{"compound": "TaS2(0001) on top of PdCoO2(0001)", "method": "r2SCAN+rVV10", "work of separation [J/m2]": 3.08, "minimum distance across the interface d_min [Å]": 2.26, "contact potential [eV]": 1.55}
{"compound": "Sr2Ca4La(11-20) surface", "space_group": "P3m1, no. 156", "system": "3.9 Å film", "method": "HSE06", "remark": "doubtful: it includes the strain energy of another functional's geometry", "surface energy per unit area [J/m2]": 0.5}
{"compound": "Li2SrCaAl6N8", "space_group": "P42/m, no. 84", "method": "PBEsol ΔSCF, scaled to measurement", "est. first 4f-to-5d transition energy of Ce(III) in absorption [eV]": 2.20}
{"compound": "Ba2CdTe3", "space_group": "Pnma, no. 62", "method": "r2SCAN+rVV10", "5p orbital population per Ba atom (occupied states)": 6.0, "VBM-referenced center of mass of the occupied Ba 5p partial DOS [eV]": -13.00, "4d orbital population per Cd atom (occupied states)": 10, "VBM-referenced center of mass of the occupied Cd 4d partial DOS [eV]": -8.37, "5s orbital population per Te atom (occupied states)": 1.9, "VBM-referenced center of mass of the occupied Te 5s partial DOS [eV]": -10.09}
{"compound": "amorphous Al18.9Si18.6Sr2O46.6N13.9", "method": "a learned potential", "density ρ [g/cm^3]": 2.842, "atomic number density [atoms/nm³]": 79.722, "average cation coordination number": 4.283}
{"compound": "Na5Hf2F13", "space_group": "C2/m", "method": "r²SCAN", "frequency of the highest polar LO mode [cm^-1]": 596}
{"compound": "Bi2GeN", "space_group": "P63/mmc, no. 194", "method": "r²SCAN", "mean density of states in a window of roughly ±0.2 eV centred on E_F [states/eV per atom]": 0.382}
{"compound": "PbFeO(BO3)", "space_group": "Pnma, no. 62", "system": "at 600 K", "method": "r2SCAN+U", "κ_lat (a axis) [W/(m·K)]": 1.2, "b-axis lattice thermal conductivity [W/(m·K)]": 2.1, "lattice thermal conductivity κ_l in the c direction [W/(m·K)]": 1.6}
{"compound": "Y3Co2Al5", "space_group": "P4/mbm", "method": "r²SCAN", "remark": "The state that began with all its spins parallel has moments of quite other sizes, and lies 12 meV per spin above this order in r2SCAN, which is far less than in the model. So its spins don't follow the model, and none of these values can be relied on", "antiferromagnetic transition temperature [K]": 108, "molecular-field ordering temperature [K]": 136, "magnon bandwidth [meV]": 242}
{"compound": "Cr4WF12", "space_group": "I4/mmm, no. 139", "method": "HSE06", "calculated energy gap [eV]": 2.4}
{"compound": "BiRuS", "space_group": "P21/c, no. 14", "method": "r²SCAN", "orientationally averaged static dielectric constant ε(0)": 36.2, "average polar phonon energy [meV]": 28, "mean phonon frequency [meV]": 25}
{"compound": "BaScTe2F", "space_group": "P4/mmm", "method": "r2SCAN+rVV10", "minimum Sc–F interatomic distance [Å]": 2.09, "minimum Sc–Te interatomic distance [Å]": 2.89, "minimum Ba–Te interatomic distance [Å]": 3.57}
{"compound": "orthorhombic perovskite praseodymium indate", "method": "r²SCAN", "formation energy per atom [eV/atom]": -2.7}
{"compound": "Sc2ZrRu", "space_group": "Imm2", "method": "r²SCAN", "3d orbital population per Sc atom (occupied states)": 1.8, "band center ε_3d − E_F of occupied Sc states [eV]": -1.46, "4d orbital population per Zr atom (occupied states)": 3.2, "band center ε_4d − E_F of occupied Zr states [eV]": -1.72, "4d orbital population per Ru atom (occupied states)": 7.5, "band center ε_4d − E_F of occupied Ru states [eV]": -2.34}
{"compound": "CrPt3", "space_group": "P63/mmc", "system": "spins up-up-down-down", "method": "LDA", "highest spin moment of any atom [μB]": 2.190, "ΔE relative to the FM-initialised state [meV per Cr atom]": 23.78, "experiment": "CrPt3 (Pm-3m): ordered moment 2.88 μB (for Cr, polarized neutron diffraction)"}
{"compound": "Na3AgGe", "space_group": "Cmcm, no. 63", "method": "r²SCAN", "maximum ρλ over the transport axes [×10⁻¹⁶ Ω m²]": 390}